crystal  symmetry  system  experimental value  theory  result
strontium nitride hydride  R-3m, No. 166  -  -  PBEsol  calculated smallest direct gap 1.765 eV
BeOs3Y2  P6_3/mmc, No. 194  -  -  r2SCAN  volume 17.1 Å³ per atom
TaWSi  P3m1  on the lattice of TaNbSi  -  r2SCAN  resistivity from phonons at 300 K (in the basal plane) 30.05 μΩ cm; resistivity from phonons at 300 K (along c) 30.12 μΩ cm; electron-phonon coupling constant λ 0.824; electrons' mean free path at 300 K 3.983 nm
AlBiLa2O6  R-3, No. 148  -  -  GW (G0W0@PBE)  calculated band gap 3.02 eV
Nb2Mo2O11  C2/m  -  -  r2SCAN  formation energy -2.44 eV per atom
millerite (nickel monosulfide)  -  -  volume = 13.96 Å³/atom (diffraction)  PBE  volume 13.9 Å³ per atom
NiPd2IrGe2  P-4m2, No. 115  -  -  PBE  volume 14.9 Å³ per atom
lanthanum oxyhydride  F-43m, No. 216  -  -  HSE06  calculated least direct gap 4.96 eV